DFT results

Formula  Symmetry  System  Functional  Remark  Average volume per atom [Å³ per atom]  lab value
orthorhombic Sc₇Ge₂Te₂  Imm2  -  GGA-PBEsol  -  21.7  -
orthorhombic ScHf₃  Pmm2  -  r2SCAN meta-GGA  -  22.7  -
SnGe4Te5  Cm  -  r²SCAN+rVV10  -  28.1  -
MnAlBr6  C2/m  -  r²SCAN+U+rVV10  -  28.4  -
tetragonal Y₅Mg₄Ru₄  I4/m  -  r2SCAN meta-GGA  -  21.3  -
trigonal NbMn₈Fe₃  P3m1  -  r2SCAN meta-GGA  doubtful: it relaxed to a cell whose proportions differ from the given one's by over 8%  13.7  -
tetragonal Y₃Cd₂Ag  P4/mmm  -  WC  -  24.3  -
monoclinic Y₄SeS₄  C2/m  -  PET-MAD-S 1.6 (machine-learned potential)  -  24.5  -
La6Co2Ga  Immm  -  r2SCAN meta-GGA  -  28.0  -
Au3Sn  Fm-3m  -  PET-OMat-S (machine-learned potential)  -  19.8  -
α-ThSi2-type LaSi2  I41/amd  -  r2SCAN meta-GGA  -  21.9  -
Tm2CdGe2  P4/mbm  -  r2SCAN meta-GGA  -  21.3  -
monoclinic thulium pentaphosphide  P2₁/m  -  r²SCAN+rVV10  -  19.6  -
tetragonal Ni₉AlSn₂  P4/mmm  -  r2SCAN meta-GGA  -  12.0  -
orthorhombic NaCuZrS₃  Cmcm  -  r2SCAN meta-GGA  -  19.5  -
TaRu3  P63/mmc  -  HSE06 hybrid DFT  -  14.3  -
tetragonal Sr₂HfNbO₆  P4/mmm  -  MACE-MPA-0 (machine-learned potential)  -  13.9  -
W3RhP2  P21/m  -  r²SCAN+rVV10  -  13.9  -
tetragonal LaBi₂Sb  P4/mmm  -  r²SCAN+rVV10  -  29.9  -
alpha-potassium bifluoride  I4/mcm  -  SevenNet-0 (machine-learned potential)  -  14.2  volume = 13.68 Å³/atom (diffraction)
tetragonal V₅RuSi₂  P4̄m2  -  r2SCAN meta-GGA  -  12.7  -
Tl3ScSb2Se6  C2/m  -  r²SCAN+rVV10  -  27.4  -
RbTlGeS3  C2/m  -  r²SCAN+rVV10  -  28.3  -
monoclinic Li₂HgSnSeTe₃  Cm  -  HSE06 hybrid DFT  -  31.0  -
orthorhombic copper aluminum diselenide  Fdd2  -  PET-OMAD-S (machine-learned potential)  -  21.3  CuAlSe2 (I-42d): volume = 21.54 Å³/atom (diffraction)
monoclinic InGaAs₂  Cm  biaxial ε∥ = +1.5%, (001) plane  r2SCAN meta-GGA  -  26.0  -
monoclinic PbSnSSe  P2/m  uniaxial [100] strain of -1%  PET-OMat-S (machine-learned potential)  -  27.4  -
orthorhombic Sr₂Ni₂Ir  Immm  -  r2SCAN meta-GGA  -  20.9  -
cubic Mg₆GeO₈  Fm3̄m  -  HSE06 hybrid DFT  -  9.8  -
rhombohedral AgIrS₂  R3̄m  -  DFT-LDA  -  18.9  -
tetragonal Ca₂Pd₄Ga₃Al  P4̄m2  -  r2SCAN meta-GGA  -  18.6  -
cubic V₆RhPd  Pm3̄  -  r2SCAN meta-GGA  -  13.5  -